We ran r²SCAN on orthorhombic Pd6PtGa2 (Fmmm, #69) and found that its CIE L* is 82, its a* is 2, its b* value is 5 and its C* (CIELAB color) is 5. When Ti3Sn (Pm-3n) is calculated with r²SCAN, the total magnetic moment per atom is 0.89 μB/atom. When C16H10BrNO2 (P-1) is calculated with r2SCAN+rVV10, the conduction-band density-of-states effective mass is 6.8 m0, the effective density of states in the conduction band at 300 K is 4.5e+20 cm⁻³, the energy difference between the first and second conduction bands is 0.12 eV, the m_h is 11 m0, the DOS effective mass m*_DOS (holes) is 9.9 m0 and the N_v at 300 K is 7.8e+20 cm⁻³. We ran HSEsol on rhombohedral Fr2AgAlF6 (R-3m, #166) and found that its volume is 17.5 Å³ per atom. When orthorhombic LaTaN2O (Fmmm, #69) is calculated with HSE (remark: doubtful), the average electron effective mass is 0.37 m0. When the (10-10) surface of LiLaAg2P2 (P-3m1) (14.8 Å film) is calculated with r²SCAN, the calculated direct band gap is 0.414 eV. When triclinic Ag3Ru(NH3)6(CN)6·2H2O (P-1, #2) is calculated with r2SCAN+rVV10, the 2p-projected electron count per O site in the occupied bands is 5.0, the VBM-referenced center of mass of the occupied O 2p partial DOS is -4.77 eV, the 2p-projected electron count per N site in the occupied bands is 4.0, the VBM-referenced center of mass of the occupied N 2p partial DOS is -5.01 eV, the 1s-projected electron count per H site in the occupied bands is 0.4 and the VBM-referenced center of mass of the occupied H 1s partial DOS is -7.59 eV. We ran r²SCAN on BaRh2SnGe (I4mm) and found that its density of electronic states at ε_F is 0.25 per eV per atom. When holes in Cs2PtCl4 (P4/mmm) is calculated with HSE06 + spin-orbit coupling (remark: The holes are so heavy that they may hop rather than move in bands, which the calculation assumes), the Seebeck coefficient S at T = 600 K and doping concentration 1e+18 cm⁻³ is 758 μV/K, the Seebeck coefficient S at T = 600 K and doping concentration 1e+19 cm⁻³ is 560 μV/K, the Seebeck coefficient S at T = 600 K and doping concentration 1e+20 cm⁻³ is 362 μV/K and the Seebeck coefficient S at T = 600 K and doping concentration 1e+21 cm⁻³ is 173 μV/K. We ran r²SCAN on monoclinic MgPd8Pt2 (C2/m, #12) and found that its local magnetic moment on Pt is 0.16 Bohr magnetons. When orthorhombic Sr2InSbS5 (Cmc21, #36) is calculated with r2SCAN+rVV10, the energy above the hull (EAH) is 14 meV per atom, the E_coh per atom is 4.17 eV atom⁻¹, the D_calc is 4.30 g/cc and the DFT+SOC formation energy is -1.419 eV atom⁻¹. When cubic Cd3ZnSe4 (P-43m, #215) is calculated with r2SCAN+rVV10, the bulk/shear modulus ratio is 3.32, the P-wave velocity V_P is 3.79 km s⁻¹, the shear sound velocity is 1.76 km s⁻¹, the Debye-averaged speed of sound is 1.98 km s⁻¹, the T_D is 197 K and the theoretical minimum κ_L is 0.45 W/(m K). When Al(100) on top of MgO(100) is calculated with r2SCAN+rVV10 with HSE06 band edges (remark: this method failed a lab check: a barrier's change between two metals on one substrate), the n-type Schottky barrier is 3.49 eV and the p-type Schottky barrier is 3.21 eV. When tetragonal Ag2CdSnTe4 (I-42m, #121) (+2% [001] uniaxial strain, lateral dimensions fixed) is calculated with HSE, the strong-absorption onset (α = 10 μm⁻¹) is 1.434 eV, the reflectance R at λ = 589 nm is 28.00 %, the refractive index n (λ = 589 nm) is 2.898, the k at 589 nm is 0.951, the refractive index n (λ = 193 nm) is 1.643 and the k at 193 nm is 1.953. We ran HSE on tetragonal Mg2Cd3Te5 (I-4m2, #119) and found that its calculated energy band gap is 2.13 eV. As measured, Cd0.6Mg0.4Te (alloy, F-43m) has a band gap of 2.35 eV (film, 5 K). When tetragonal Ta2FeRh9 (P4/mmm, #123) is calculated with r²SCAN, the density of electronic states at ε_F is 0.61 per eV per atom. When monoclinic SrIrSn2 (P21/m, #11) is calculated with r²SCAN, the average Bader charge of Sr is 1.42 e, the average Bader charge of Ir is -1.47 e and the average Bader charge of Sn is 0.02 e. When orthorhombic Li2Nd2Si3 (Cmcm, #63) is calculated with r²SCAN, the nearest-neighbour Si–Si distance is 2.37 Å, the nearest-neighbour Li–Li distance is 2.59 Å, the shortest Li–Si bond length is 2.60 Å, the shortest Nd–Si bond length is 3.10 Å and the shortest Li–Nd bond length is 3.11 Å. We ran r2SCAN with HSE06 band edges on F-site O in orthorhombic NaAgZnF4 (Imma, #74) (Wyckoff site 8h, x = 0, y = 0.05, z = 0.24, growth conditions giving the lowest defect formation energy) (remark: further charges may be stable) and found that its E_form at the VBM (q = 0) is 2.23 eV and its E_form at the VBM (q = -1) is 4.14 eV. When HgZnP2O7 (C2) is calculated with r²SCAN, the energy above the hull (EAH) is 10 meV per atom, the E_coh per atom is 4.53 eV atom⁻¹, the D_calc is 5.68 g/cc and the DFT+SOC formation energy is -1.928 eV atom⁻¹. When tetragonal plutonium tetraboride (PuB4) (P4/mbm, #127) is calculated with r²SCAN, the CIE L* is 75, the a* is -1, the b* value is 7 and the C* (CIELAB color) is 7. We ran r2SCAN+rVV10 on La3PTe2 (C2/c) and found that its density of electronic states at ε_F is 0.48 per eV per atom. When tetragonal Sr4Pd (I4/mmm, #139) is calculated with r2SCAN+rVV10, the shortest Sr–Pd bond length is 2.98 Å. We ran r2SCAN + spin-orbit coupling on electrons in CaH4P2O8 (P-1) and found that its peak thermoelectric power factor per relaxation time at 300 K is 3.0 ×10¹⁰ W/(m K² s), its peak thermoelectric power factor per relaxation time at 600 K is 8.3 ×10¹⁰ W/(m K² s) and its peak thermoelectric power factor per relaxation time at 900 K is 15 ×10¹⁰ W/(m K² s). When interstitial P diffusion in 4H-silicon carbide (q=+3) is calculated with r²SCAN (remark: this method missed its lab check), the E_m in the (0 0 1) plane is 1.57 eV. We ran r2SCAN with HSE06 band edges on Al on Te's site in YAlTeO6 (P-31c) (remark: further charges may be stable) and found that its ZPL position for electron capture by a center of charge -2 is 2.71 eV, its Franck–Condon shift for electron capture at charge -2 is 1.43 eV, its average phonon energy ⟨ħω⟩ for electron trapping at a defect of charge -2 is 58 meV, its lower-bound Huang-Rhys factor for capture of an electron by the defect with charge -2 is 24.6, its classical activation energy for non-radiative electron capture by a centre of charge -2 is 0.29 eV and its PL peak position for radiative electron capture by the -2 charge state is 1.28 eV. We ran r²SCAN on orthorhombic CaAgIn4 (Cmcm, #63) and found that its single-crystal elastic constant C44 is 19.3 GPa, its single-crystal elastic constant C55 is 30.5 GPa and its single-crystal elastic constant C66 is 12.6 GPa. We ran r²SCAN on kesterite-type CZGS and found that its heat of formation is -0.57 eV atom⁻¹. We ran HSE on orthorhombic KMgVF6 (Imma, #74) and found that its calculated energy band gap is 3.75 eV. We ran r²SCAN on hexagonal Sr2ZnSn3 (P63/mmc, #194) and found that its strontium electric field gradient (V_zz) is 1.45 ×10²¹ V/m², its Sr quadrupolar asymmetry parameter η_Q is 0.00, its Sr quadrupolar coupling magnitude is 10.7 MHz, its highest zero-field quadrupole resonance frequency of the Sr nuclei is 1.78 MHz, its zinc electric field gradient (V_zz) is 9.42 ×10²¹ V/m² and its Zn quadrupolar asymmetry parameter η_Q is 0.00. When tetragonal Y2Pt2Au (P4/mbm, #127) is calculated with r²SCAN, the R at λ = 450 nm is 47 %, the R at λ = 550 nm is 45 %, the R at λ = 633 nm is 48 % and the R at λ = 650 nm is 49 %. We ran HSE on trigonal CsKB2Br8 (P-3, #147) and found that its calculated smallest direct gap is 6.06 eV, its calculated band gap including spin-orbit coupling is 5.92 eV and its calculated direct band gap with SOC is 5.92 eV.